First-principles data

When Sn7C (Amm2) is calculated with DFT (PBEsol), the softest optical mode frequency at q = 0 (negative if unstable) is 17.92 cm^-1.
We ran HSE06 hybrid DFT on a substitutional sulfur impurity at the fluorine site (S_F) in rhombohedral lanthanum oxyfluoride (R-3m) (remark: further charges may be stable) and found that its (3+/+) transition level above the valence band is 1.46 eV, its (3+/+) transition level below the conduction band is 4.39 eV, its (+/-) transition level above the valence band is 2.19 eV and its (+/-) transition level below the conduction band is 3.66 eV.
When a Sr2Cu(BO3)2(0 0 1) slab (P2_1/c) (2 O termination above SrB, from the bulk band edges) is calculated with r2SCAN meta-GGA, the surface ionization potential (IP) is 4.74 eV.
We ran r2SCAN meta-GGA on Sc3Hf4Zr (Pmm2) and found that its EFG tensor eigenvalue V_zz for Zr is -6.14 ×10²¹ V/m², its EFG asymmetry (Zr) is 0.06, its absolute value of the nuclear quadrupole coupling constant of zirconium is 26.1 MHz and its highest NQR transition frequency for Zr is 7.84 MHz.
We ran r2SCAN meta-GGA on Ga3Al3Sb5As (P3m1) and found that its softest optical mode frequency at q = 0 (negative if unstable) is 31.15 cm^-1, its isotropic average of the lattice thermal conductivity tensor at 300 K is 24.37 W/m-K, its basal-plane (⊥ c) lattice thermal conductivity at T = 300 K is 28.39 W/m-K and its isotopically pure lattice thermal conductivity κ_pure at 300 K, averaged over x, y and z is 24.81 W/m-K.
We ran r2SCAN meta-GGA on the (110) surface of NaInGe2O6 (C2/c) (ending in O over InO, from the bulk band edges) and found that its surface ionization potential (IP) is 7.67 eV.
We ran r2SCAN+U+rVV10 on Tl3Cu2NiBr9 (P-3m1) and found that its distance between the nearest nickel and bromine atoms is 2.52 Å, its distance between the nearest copper and bromine atoms is 2.53 Å and its distance between the nearest thallium and bromine atoms is 3.58 Å.
When Ca3YSc3Te8 (R-3m) is calculated with r2SCAN+rVV10, the EFG tensor eigenvalue V_zz for Sc is -0.63 ×10²¹ V/m², the EFG asymmetry (Sc) is 0.23, the absolute value of the nuclear quadrupole coupling constant of scandium is 3.37 MHz and the highest NQR transition frequency for Sc is 0.719 MHz.
We ran r2SCAN+rVV10 and r2SCAN on GaSiAsSe (P3m1) and found that its maximum squared thickness-shear coupling factor is 0.2 %, its largest thin-film piezoelectric coefficient e_31,f is 0.07 C m⁻² and its largest energy harvesting figure of merit e_31,f²/ε is 0.09 GPa.
When ZrNi4Ag (F-43m) is calculated with HSE06 hybrid DFT, the calculated band gap E_g is 0.00 eV.
When Zn3STe2 (C222) (under biaxial strain of -2.25% in the (001) plane, other dimensions fixed) is calculated with Stillinger-Weber (force field) (remark: doubtful: it relaxed to a cell whose proportions differ from the given one's by over 8%), the elastic strain energy is 18.53 meV/atom and the average in-plane stress (σ_xx + σ_yy)/2 (tensile > 0) is -5.992 GPa.
When Bi4Te5S (Cm) is calculated with r2SCAN+rVV10 and r2SCAN, the electron–LO-phonon coupling constant α_e is 0.414, the polaronic binding energy of a conduction electron is 6.3 meV, the electron-polaron mass m_pol is 0.19 mₑ, the Frohlich coupling strength for holes is 0.415, the hole-polaron binding energy E_b is 6.4 meV and the effective mass of the hole polaron is 0.20 mₑ.
When stannous sulfate (Pnma) is calculated with r2SCAN+rVV10, the volume per atom is 13.8 Å³/atom. Experiment gives SnSO4 (Pnma) a volume of 13.87 Å³/atom (diffraction).
When Sr3CaHf4O12 (Pm) is calculated with r2SCAN meta-GGA, the ΔE_f is -3.65 eV per atom.
When Hf2Ge(101) (I4/mcm) on a Rb2S3(100) (Cmc2_1) substrate is calculated with r2SCAN+rVV10 (remark: this method failed a lab check: work of separation), the work per unit area to separate the interface into two free surfaces is 2.73 J m-2.
When C25H28N2O12S2 (P1) is calculated with r2SCAN+rVV10, the average partial charge on carbon by Bader partitioning is 0.27 e, the average partial charge on hydrogen by Bader partitioning is 0.19 e, the average partial charge on oxygen by Bader partitioning is -1.29 e, the average partial charge on nitrogen by Bader partitioning is -1.40 e and the average partial charge on sulfur by Bader partitioning is 3.18 e.
When GeSb6S10 (R-3m) (+3% (0001) biaxial strain) is calculated with DFT-LDA (remark: doubtful: the gap is so narrow that the bands may be crossed or inverted), the calculated band gap E_g is 0.11 eV.
When sodium hydrogen selenate (P2_1/c) is calculated with r2SCAN meta-GGA, the Na RMS displacement per axis at 0 K is 0.069 Å, the H RMS displacement per axis at 0 K is 0.132 Å, the Se RMS displacement per axis at 0 K is 0.043 Å and the O RMS displacement per axis at 0 K is 0.069 Å.
We ran r2SCAN with HSE06 band edges on Tm on Ni's site in Ta2Ni3S8 (Pbam) (site 4g at 0.15 0.27 0, in the growth that favours it most) (remark: further charges may be stable) and found that its formation energy with the Fermi level at midgap is 2.02 eV.
When Ba2Au3Al4Ge (P-4m2) is calculated with r2SCAN meta-GGA, the 5p-projected electron count per Ba site in the occupied bands is 5.9, the mean energy of the filled barium 5p states measured from the Fermi level is -13.33 eV, the 5d-projected electron count per Au site in the occupied bands is 9.6, the mean energy of the filled gold 5d states measured from the Fermi level is -5.16 eV, the 3p-projected electron count per Al site in the occupied bands is 2.4 and the mean energy of the filled aluminum 3p states measured from the Fermi level is -2.95 eV.
We ran HSE06 hybrid DFT on the Br 3d5/2 core level of Tl3ThBr7 (Cm) and found that its VBM-referenced binding energy (BE) is 66.23 eV.
We ran r2SCAN meta-GGA on MnNi4Pt4 (I4/mmm) and found that its modulus of the Mn atomic spin moment with SO coupling is 3.67 Bohr magnetons, its modulus of the Ni atomic spin moment with SO coupling is 0.87 Bohr magnetons, its modulus of the Pt atomic spin moment with SO coupling is 0.27 Bohr magnetons and its total spin magnetization with SOC is 7.96 μB per formula unit.
When CuAu6Zn5 (Cmmm) is calculated with r2SCAN meta-GGA, the reflectivity (450 nm) is 58 %, the reflectivity (550 nm) is 62 %, the reflectivity (633 nm) is 85 % and the reflectivity (650 nm) is 87 %.
When a substitutional nickel impurity at the aluminum site (Ni_Al) in melt-quenched amorphous aluminum-nitrogen-oxygen (42.9 at.% Al, 14.3 at.% N and 42.9 at.% O) (site average) is calculated with HSE06 hybrid DFT (remark: this method failed its lab check in oxides; a learned potential made the glass), the effective Hubbard U in charge state -1 is 2.80 eV.